ScTi2W (P4/mmm) by r2SCAN meta-GGA -> calculated band gap 0.00 eV
Gd3FeO6 (Cmc21, no. 36) by HSE06 hybrid DFT -> calculated band gap 4.35 eV
geversite (platinum diantimonide) by rev-vdW-DF2 -> calculated band gap 0.00 eV; vs expt.: band gap = 0.11 eV (10 K)
magnesium metastannate (Pm-3m, no. 221) by HSE06 hybrid DFT (remark: doubtful: two programs disagree under PBEsol) -> calculated band gap 2.44 eV; vs expt.: MgSnO3 (phase not stated): optical gap = 3.38 eV (film, direct allowed, spray-deposited from 1:1 Mg:Sn solution, annealed at 500 C, Tauc plot)
Ag2CdSnS4 (Pm), +1.5% uniaxial strain along [100] by HSE12s -> calculated band gap 0.52 eV
RbNa2NpI6 (R3, no. 146) by HSE06 hybrid DFT -> calculated band gap 3.62 eV
HfTiNbSn (P4mm, no. 99), +0.8% biaxial strain in the (001) plane by HSE06 hybrid DFT -> calculated band gap 0.00 eV
ScIn2N3(11-20) surface (P3m1, no. 156), 3.5 Å film by HSE06 hybrid DFT -> calculated band gap 2.25 eV
In2Sn3Br8 (C2/m, no. 12) by HSE06 hybrid DFT -> calculated band gap 2.17 eV
MgAg2TeSe4 (Imma, no. 74), +1% biaxial strain in the (010) plane by r2SCAN meta-GGA -> calculated band gap 0.00 eV
trigonal tellurium by r2SCAN+rVV10, corrected for spin-orbit coupling -> calculated band gap 0.13 eV; vs expt.: band gap = 0.33 eV (single crystal, 10 K, absorption edge fitted with exciton theory)
ZnY2SiN4 (I-42m, no. 121) by GGA-PBEsol -> calculated band gap 0.69 eV
lead metastannate (R-3, no. 148) by rSCAN -> calculated band gap 3.65 eV; vs expt.: PbSnO3 (Fd-3m): band gap = 2.8 eV (powder, UV-vis diffuse reflectance)
Li2TiN2 (P-3m1, no. 164) by HSE06 hybrid DFT -> calculated band gap 1.90 eV
CoAu3(NH3)6(CN)6·2H2O (P-1, no. 2) by HSE06 hybrid DFT -> calculated band gap 3.65 eV
beta-tridymite SiO2 (P63/mmc) by LDA+U -> calculated band gap 6.02 eV; vs expt.: SiO2 (phase not stated): band gap = 9.0 eV (300 K)
FrK2Cu3As2 (R-3m) by HSE06 hybrid DFT -> calculated band gap 1.82 eV
Pb2SnSTe2 (P-3m1), (11-20) surface, 8.8 Å film by vdW-DF2 -> calculated band gap 0.77 eV
Ti3Ru4Si (Im-3m) by r2SCAN meta-GGA -> calculated band gap 0.00 eV
BaAg2SiO3Se (Cmm2, no. 35), +2% biaxial strain in the (100) plane, other dimensions held by revPBE0 -> calculated band gap 1.97 eV
La2CuScSe5 (Cmc21, no. 36) by HSE06 hybrid DFT -> calculated band gap 0.88 eV
h-BN (P63/mmc), +1.5% shear strain between [1-100] and [0001] by vdW-DF3-opt2 -> calculated band gap 4.10 eV; vs expt.: unstrained BN (hexagonal, P63/mmc): band gap = 5.8 eV (298 K)
Sr2CuHfS5 (Cmc21, no. 36) by HSE06 hybrid DFT -> calculated band gap 0.00 eV
TlIn3S5 (C2/m, no. 12) by HSE06 hybrid DFT -> calculated band gap 2.56 eV